DFT results

crystal & symmetry & system & method & remark & result & expt. \\
\hline
Li$_{4}$ZnN$_{2}$ & R$\bar{3}$m, no. 166 & - & r²SCAN's bands fitted to HSE06's (with spin-orbit coupling) & - & electronic band gap used (HSE06 hybrid functional, spin-orbit effects included) 2.06 eV & - \\
BaPdGe & P2$_{1}$3, no. 198 & - & r²SCAN & - & total magnetic moment per atom 0.00 μB/atom & - \\
NbTa & Pm$\bar{3}$m, no. 221 & - & revPBE & - & bulk modulus 184 GPa & - \\
scandium sesquiselenide & C2/m, no. 12 & - & r²SCAN & - & ρ$_{calc}$ 4.49 g/cm^3; E$_{hull}$ (compound itself excluded from the hull) -98 meV per atom; cohesive energy per atom 5.10 eV per atom & Sc2Se3 (Fddd): cohesive energy 4.91 eV per atom (heats of formation); Sc2Se3 (Sc2S3 type, orthorhombic, Fddd): density 4.55 g/cm³ (298 K) \\
O-phase Ti$_{2}$NbAl & - & - & r²SCAN+rVV10 & - & ρ$_{calc}$ 5.38 g/cm^3; E$_{hull}$ (compound itself excluded from the hull) -15 meV per atom; cohesive energy per atom 5.38 eV per atom; density of states at the Fermi energy 0.70 per eV per atom & - \\
Pb$_{2}$FeOsO$_{6}$ & P$\bar{1}$, no. 2 & - & r²SCAN+U & - & formation energy per atom -1.38 eV per atom & - \\
GeSSe & P3m1 & sheet, 1 layer & DFT-LDA & - & energy of cleavage 0.21 J/m^2 & - \\
ZnAl2 & P-3m1 & -2% biaxial strain in the (0001) plane & r²SCAN & doubtful: the k-mesh, or the interpolation on it, may be too coarse & lowest ω$_{opt}$(Γ) (< 0 if imaginary) 99.63 cm-1 & - \\
Tl2CdSnTe4 & I-42m & - & r²SCAN+rVV10 & - & cell volume per atom 32.7 Å3/atom & volume 32.02 Å³/atom (175 K, diffraction) \\
ZnNi$_{4}$O$_{7}$ & C2/c, no. 15 & - & PBE+U & - & cell volume per atom 12.3 Å3/atom & - \\
BAlP$_{2}$ & P3m1, no. 156 & - & PBEsol on HSE06 bands+SOC & - & directionally averaged electron mobility at room temperature 605.9 cm² V⁻¹ s⁻¹; electron mobility in the ab plane at room temperature 542.0 cm² V⁻¹ s⁻¹; 300 K electron mobility along the crystallographic c-axis 733.6 cm² V⁻¹ s⁻¹; orientation-averaged mobility of holes at room temperature 271.6 cm² V⁻¹ s⁻¹; hole drift mobility μ$_{p}$ (⊥ c, T = 300 K) 331.6 cm² V⁻¹ s⁻¹; mobility of holes in the c direction at room temperature 151.5 cm² V⁻¹ s⁻¹ & - \\
C54 TiSi2 & Fddd & at 2 GPa & GGA-PBEsol & - & resistivity ρ at 300 K 10.4 uOhm cm & TiSi2 (Fddd): resistivity 18 μΩ cm (bulk material, depends strongly on preparation) \\